Simulation summary

orthorhombic Ti3NbC4 (space group Cmmm) by r²SCAN+DMFT at 600 K with a fixed double counting → magnetic ions' share of the states at the poorer edge of the gap by DMFT, taken as 0 if there is no gap or a wide band sets it 0.00 %, electronic heat capacity coefficient by DMFT 4.16 mJ/(mol K²)
monoclinic La4Mg3Ni2 (space group P2/m) by r²SCAN+DMFT at 600 K with a fixed double counting → magnetic ions' share of the states at the poorer edge of the gap by DMFT, taken as 0 if there is no gap or a wide band sets it 0.00 %, electronic heat capacity coefficient by DMFT 18.09 mJ/(mol K²)
orthorhombic Ti3Si4 (space group Cmcm) by r²SCAN+DMFT at 600 K with a fixed double counting → magnetic ions' share of the states at the poorer edge of the gap by DMFT, taken as 0 if there is no gap or a wide band sets it 0.00 %, electronic heat capacity coefficient by DMFT 8.4 mJ/(mol K²)
NbV5Hg2 (space group P-4m2), double counting: fixed, bands: r2scan, kelvin: 600 by r²SCAN+DMFT at 600 K with a fixed double counting → magnetic ions' share of the states at the poorer edge of the gap by DMFT, taken as 0 if there is no gap or a wide band sets it 0.00 %, electronic heat capacity coefficient by DMFT 74.4 mJ/(mol K²)
monoclinic Ca4Ni2RhC5 (space group C2/m) by PBEsol+DMFT at 600 K with a fixed double counting → magnetic ions' share of the states at the poorer edge of the gap by DMFT, taken as 0 if there is no gap or a wide band sets it 0.00 %, electronic heat capacity coefficient by DMFT 8.2 mJ/(mol K²)
YCoNi (space group Imma) by PBEsol+DMFT at 600 K with a fixed double counting → magnetic ions' share of the states at the poorer edge of the gap by DMFT, taken as 0 if there is no gap or a wide band sets it 0.00 %, electronic heat capacity coefficient by DMFT 15.3 mJ/(mol K²)
tetragonal Ti2Co2NiCuIn2 (space group P-4m2), double counting: fixed, bands: r2scan, kelvin: 600 by r²SCAN+DMFT at 600 K with a fixed double counting → magnetic ions' share of the states at the poorer edge of the gap by DMFT, taken as 0 if there is no gap or a wide band sets it 0.00 %, electronic heat capacity coefficient by DMFT 35.2 mJ/(mol K²)
filled skutterudite NaFe4Sb12, double counting: fixed, bands: pbesol, kelvin: 600 by PBEsol+DMFT at 600 K with a fixed double counting → magnetic ions' share of the states at the poorer edge of the gap by DMFT, taken as 0 if there is no gap or a wide band sets it 0.00 %, electronic heat capacity coefficient by DMFT 148 mJ/(mol K²) [experimental value: NaFe4Sb12 (Im-3): Sommerfeld coefficient 145 mJ/(mol K²) (below 14 K, from the heat capacity, on a polycrystal)]
Ni3Pd2Cu3 (space group R-3m), double counting: fixed, bands: r2scan, kelvin: 600 by r²SCAN+DMFT at 600 K with a fixed double counting → magnetic ions' share of the states at the poorer edge of the gap by DMFT, taken as 0 if there is no gap or a wide band sets it 0.00 %, electronic heat capacity coefficient by DMFT 38.4 mJ/(mol K²)
SrNi5Si3 (space group Cmcm), double counting: fixed, bands: pbesol, kelvin: 600 by PBEsol+DMFT at 600 K with a fixed double counting → magnetic ions' share of the states at the poorer edge of the gap by DMFT, taken as 0 if there is no gap or a wide band sets it 0.00 %, electronic heat capacity coefficient by DMFT 11.7 mJ/(mol K²)
orthorhombic CoNi2B3 (space group Cmcm), double counting: fixed, bands: r2scan, kelvin: 600 by r²SCAN+DMFT at 600 K with a fixed double counting → magnetic ions' share of the states at the poorer edge of the gap by DMFT, taken as 0 if there is no gap or a wide band sets it 0.00 %, electronic heat capacity coefficient by DMFT 6.6 mJ/(mol K²)
Ti2Co3RhIn2 (space group P-4m2) by r²SCAN+DMFT at 600 K with a fixed double counting → magnetic ions' share of the states at the poorer edge of the gap by DMFT, taken as 0 if there is no gap or a wide band sets it 0.00 %, electronic heat capacity coefficient by DMFT 42.4 mJ/(mol K²)
orthorhombic Hf4Mn5NiSi2 (space group Amm2), double counting: fixed, bands: r2scan, kelvin: 600 by r²SCAN+DMFT at 600 K with a fixed double counting → magnetic ions' share of the states at the poorer edge of the gap by DMFT, taken as 0 if there is no gap or a wide band sets it 0.00 %, electronic heat capacity coefficient by DMFT 50 mJ/(mol K²)
Hf4NiGa (space group P4/mcc) by r²SCAN+DMFT at 600 K with a fixed double counting → magnetic ions' share of the states at the poorer edge of the gap by DMFT, taken as 0 if there is no gap or a wide band sets it 0.00 %, electronic heat capacity coefficient by DMFT 14.28 mJ/(mol K²)
orthorhombic Sc3NiGe2 (space group Pnma) by PBEsol+DMFT at 600 K with a fixed double counting → magnetic ions' share of the states at the poorer edge of the gap by DMFT, taken as 0 if there is no gap or a wide band sets it 0.00 %, electronic heat capacity coefficient by DMFT 7.68 mJ/(mol K²)
orthorhombic CoAlGe (space group Pnma) by PBEsol+DMFT at 600 K with a fixed double counting → magnetic ions' share of the states at the poorer edge of the gap by DMFT, taken as 0 if there is no gap or a wide band sets it 0.00 %, electronic heat capacity coefficient by DMFT 5.82 mJ/(mol K²)
orthorhombic Hf2NbAl (space group Cmcm) by PBEsol+DMFT at 600 K with a fixed double counting → magnetic ions' share of the states at the poorer edge of the gap by DMFT, taken as 0 if there is no gap or a wide band sets it 0.00 %, electronic heat capacity coefficient by DMFT 7.04 mJ/(mol K²)
hexagonal ScMn6Si6 (space group P6/mmm) by r²SCAN+DMFT at 600 K with a fixed double counting → magnetic ions' share of the states at the poorer edge of the gap by DMFT, taken as 0 if there is no gap or a wide band sets it 0.00 %, electronic heat capacity coefficient by DMFT 95 mJ/(mol K²)
La2Fe3CoGe4 (space group C222), double counting: fixed, bands: r2scan, kelvin: 600 by r²SCAN+DMFT at 600 K with a fixed double counting → magnetic ions' share of the states at the poorer edge of the gap by DMFT, taken as 0 if there is no gap or a wide band sets it 0.00 %, electronic heat capacity coefficient by DMFT 35 mJ/(mol K²)
cubic Ti8C (space group Fm-3m), double counting: fixed, bands: pbesol, kelvin: 600 by PBEsol+DMFT at 600 K with a fixed double counting → magnetic ions' share of the states at the poorer edge of the gap by DMFT, taken as 0 if there is no gap or a wide band sets it 0.00 %, electronic heat capacity coefficient by DMFT 27 mJ/(mol K²)
Ti4MnGaAl2 (space group Pmmm), double counting: fixed, bands: r2scan, kelvin: 600 by r²SCAN+DMFT at 600 K with a fixed double counting → magnetic ions' share of the states at the poorer edge of the gap by DMFT, taken as 0 if there is no gap or a wide band sets it 0.00 %, electronic heat capacity coefficient by DMFT 38.4 mJ/(mol K²)
hexagonal HfTi7 (space group P-6m2), double counting: fixed, bands: pbesol, kelvin: 600 by PBEsol+DMFT at 600 K with a fixed double counting → magnetic ions' share of the states at the poorer edge of the gap by DMFT, taken as 0 if there is no gap or a wide band sets it 0.00 %, electronic heat capacity coefficient by DMFT 21.6 mJ/(mol K²)
tetragonal V5MnNi2 (space group P-4m2), double counting: fixed, bands: pbesol, kelvin: 600 by PBEsol+DMFT at 600 K with a fixed double counting → magnetic ions' share of the states at the poorer edge of the gap by DMFT, taken as 0 if there is no gap or a wide band sets it 0.00 %, electronic heat capacity coefficient by DMFT 59.2 mJ/(mol K²)
G-phase Ta6Co16Ge7 by r²SCAN+DMFT at 600 K with a fixed double counting → magnetic ions' share of the states at the poorer edge of the gap by DMFT, taken as 0 if there is no gap or a wide band sets it 0.00 %, electronic heat capacity coefficient by DMFT 93.4 mJ/(mol K²)
cubic Ta2Co21B6 (space group Fm-3m) by PBEsol+DMFT at 600 K with a fixed double counting → magnetic ions' share of the states at the poorer edge of the gap by DMFT, taken as 0 if there is no gap or a wide band sets it 0.00 %, electronic heat capacity coefficient by DMFT 237.2 mJ/(mol K²)
orthorhombic Ti3C (space group Immm) by r²SCAN+DMFT at 600 K with a fixed double counting → magnetic ions' share of the states at the poorer edge of the gap by DMFT, taken as 0 if there is no gap or a wide band sets it 0.00 %, electronic heat capacity coefficient by DMFT 9.56 mJ/(mol K²)
Nb7V (space group I4/mmm) by PBEsol+DMFT at 600 K with a fixed double counting → magnetic ions' share of the states at the poorer edge of the gap by DMFT, taken as 0 if there is no gap or a wide band sets it 0.00 %, electronic heat capacity coefficient by DMFT 34.88 mJ/(mol K²)
hexagonal Ti2Mn3Ga (space group P63/mmc), double counting: fixed, bands: pbesol, kelvin: 600 by PBEsol+DMFT at 600 K with a fixed double counting → magnetic ions' share of the states at the poorer edge of the gap by DMFT, taken as 0 if there is no gap or a wide band sets it 0.00 %, electronic heat capacity coefficient by DMFT 28.8 mJ/(mol K²)
trigonal V2Mn3Al (space group P-3m1), double counting: fixed, bands: pbesol, kelvin: 600 by PBEsol+DMFT at 600 K with a fixed double counting → magnetic ions' share of the states at the poorer edge of the gap by DMFT, taken as 0 if there is no gap or a wide band sets it 0.00 %, electronic heat capacity coefficient by DMFT 29.4 mJ/(mol K²)
trigonal PdTe5 (space group P-3m1), double counting: fixed, bands: pbesol, kelvin: 600 by PBEsol+DMFT at 600 K with a fixed double counting → magnetic ions' share of the states at the poorer edge of the gap by DMFT, taken as 0 if there is no gap or a wide band sets it 0.00 %, electronic heat capacity coefficient by DMFT 5.04 mJ/(mol K²)
rhombohedral Co2Cu3 (space group R-3m), double counting: fixed, bands: r2scan, kelvin: 600 by r²SCAN+DMFT at 600 K with a fixed double counting → magnetic ions' share of the states at the poorer edge of the gap by DMFT, taken as 0 if there is no gap or a wide band sets it 0.00 %, electronic heat capacity coefficient by DMFT 27.5 mJ/(mol K²)
Ti5Mn4 (space group I4/mmm), double counting: fixed, bands: pbesol, kelvin: 600 by PBEsol+DMFT at 600 K with a fixed double counting → magnetic ions' share of the states at the poorer edge of the gap by DMFT, taken as 0 if there is no gap or a wide band sets it 0.00 %, electronic heat capacity coefficient by DMFT 39.6 mJ/(mol K²)